Computed values

According to SevenNet-0 (machine-learned potential), tetragonal Zr2GeSiO8 (I-4) has a mean atomic volume of 10.5 Å³/atom.

According to PET-OMAD-S (machine-learned potential), cubic intermetallic PdAu7 (Fm-3m) has a mean atomic volume of 16.6 Å³/atom.

At the r2SCAN level, a random alloy of La2MgRh0.75Ti0.25O6 (P21/c) shows a mean atomic volume of 12.3 Å³/atom.

Experiment gives Al(OH)2Br·2H2O (C2/c) a volume of 10.96 Å³/atom (296 K, diffraction). At the r²SCAN+rVV10 level, monoclinic Al(OH)2Br·2H2O (C2/c) shows a mean atomic volume of 10.7 Å³/atom.

According to PET-OMAD-S (machine-learned potential), Pb3Ge6C (R3m) has a mean atomic volume of 21.9 Å³/atom.

According to r2SCAN, tetragonal intermetallic Ag4ZnIn (P4/mmm) has a mean atomic volume of 17.6 Å³/atom.

At the PBEsol level, orthorhombic indium bismuth sulfide In2BiS4 (Imma) (+1.5% strain applied along the [010] axis) shows a mean atomic volume of 25.5 Å³/atom.

At the PET-OMat-S (machine-learned potential) level, tetragonal intermetallic V2Cr3 (I4/mmm) shows a mean atomic volume of 12.2 Å³/atom.

At the r²SCANh level, Ca3Sb2 (P-3m1) shows a mean atomic volume of 34.0 Å³/atom.

As measured, YNiSi3 (Amm2) has a volume of 16.59 Å³/atom (diffraction). At the r2SCAN level, tetragonal yttrium nickel silicide YNiSi3 (I4mm) shows a mean atomic volume of 15.7 Å³/atom.

According to LDA, trigonal In4P2AsSb (P3m1) has a mean atomic volume of 27.9 Å³/atom.

According to PET-OMAD-S (machine-learned potential), tetragonal indium gallium arsenide InGaAs2 (P4/nmm) has a mean atomic volume of 21.1 Å³/atom.

Experiment gives TiK2Si3O9 (P63/m) a volume of 13.16 Å³/atom (diffraction). At the r2SCAN level, wadeite-type TiK2Si3O9 shows a mean atomic volume of 13.2 Å³/atom.

According to HSE06, WPtAg (P4/nmm) (+1.2% biaxial strain in the (001) plane) has a mean atomic volume of 16.2 Å³/atom.

According to r²SCAN+rVV10, triclinic C14H18Br2HgN2 (P-1) has a mean atomic volume of 10.8 Å³/atom.

At the BEEF-vdW level, orthorhombic CuPdAsSeS (Cmc21) shows a mean atomic volume of 19.7 Å³/atom.

At the r2SCAN level, ScIrGe (P4/nmm) shows a mean atomic volume of 17.6 Å³/atom.

At the r²SCAN+rVV10 level, Mg2ZnS3 (Cmc21) shows a mean atomic volume of 21.4 Å³/atom.

At the BLYP level, cubic intermetallic TaCoPtAl (F-43m) shows a mean atomic volume of 15.4 Å³/atom.

Experiment gives As2Te3 (C2/m) a volume of 28.25 Å³/atom (diffraction). At the PET-MAD-S 1.6+D3(BJ) (machine-learned potential) level, alpha-arsenic telluride (C2/m) shows a mean atomic volume of 29.3 Å³/atom.

At the r2SCAN level, rhombohedral cesium titanium sulfide CsTi4S8 (R-3m) shows a mean atomic volume of 27.3 Å³/atom.

At the r2SCAN level, orthorhombic intermetallic LaMgNiCd (Cmc21) shows a mean atomic volume of 21.8 Å³/atom.

According to HSE06, monoclinic Sn2GeSi2C (Cm) has a mean atomic volume of 20.9 Å³/atom.

According to HSEsol, trigonal iron(II) iodide (FeI2) (P-3m1) has a mean atomic volume of 32.4 Å³/atom.